First-principles data

[PBEsol] elemental lithium (I4/mmm): calculated band gap = 0.00 eV [experimental value: Li (bcc, Im-3m): band gap 0 eV (a metal, no gap)]
[HSE06] BiAuIn4Se8 (R3m): calculated band gap = 0.31 eV
[HSE06] Cd2SiGeN4 (I-4), 1:1 superlattice: calculated band gap = 2.59 eV
[HISS+SOC] SrMg2PtGa (I4mm), (100) surface plane, 4.4 Å slab: calculated band gap = 0.00 eV
[BEEF-vdW] chromic chloride (C2/m): calculated band gap = 1.65 eV [experimental value: optical gap 3.1 eV (monoclinic layered, optical transmission)]
[r²SCAN+rVV10] EuTh4As5 (C2/m): calculated band gap = 0.00 eV
[HSE06] calcium sulfhydrate (Pnnm): calculated band gap = 4.47 eV
[r²SCAN+SOC] CoCu (Pm-3m): calculated band gap = 0.00 eV
[B3LYP] BaSnS2 (P21/c), structure relaxed with r2SCAN+rVV10: calculated band gap = 2.89 eV [experimental value: band gap 2.4 eV (monoclinic)]
[r²SCAN] Ba2Sc2Cu2TeSe5 (Amm2): calculated band gap = 0.73 eV
[HSE06] Rb3CeSc3Se8 (R-3m): calculated band gap = 1.88 eV
[r²SCAN] Sc2In4O9 (P-3c1): calculated band gap = 3.06 eV
[HSE06] C12H10N2PtS2 (C2/c): calculated band gap = 1.51 eV
[LAK] Be3ZnSe4 (P-43m), at 2.5 gigapascals: calculated band gap = 3.49 eV
[HISS] Li7Cu (Cmmm), +4.5% shear strain between [010] and [100]: calculated band gap = 0.00 eV
[PBEsol+DMFT] V3N (P6322): calculated band gap = 0.00 eV [experimental value: V3N (phase not stated): band gap 0 eV (metallic, no gap)]
[CAM-B3LYP] Mg2Zn5S7 (R3m): calculated band gap = 6.26 eV
[HSE06] K2CoO3 (Cmcm): calculated band gap = 2.30 eV
[HSE06@PBE] In3GaP4 (Amm2), +1.5% biaxial strain in the (001) plane: calculated band gap = 1.14 eV [experimental value: In0.75Ga0.25P (P63mc): band gap 1.6 eV (nanostructure, 10 K, photoluminescence assigned to band-to-band emission)]
[HSE06] ScCo6Ge6 (P6/mmm), (10-11) surface plane, 3.8 Å slab: calculated band gap = 0.00 eV
[r²SCAN] Pd6B (C2/c): calculated band gap = 0.00 eV
[HSE06] magnesium metavanadate (C2/c): calculated band gap = 4.44 eV
[HSE06] Ba6Sn2NF (Fm-3m): calculated band gap = 0.00 eV
[HSE06] ScCu2Si2 (Fmmm): calculated band gap = 0.00 eV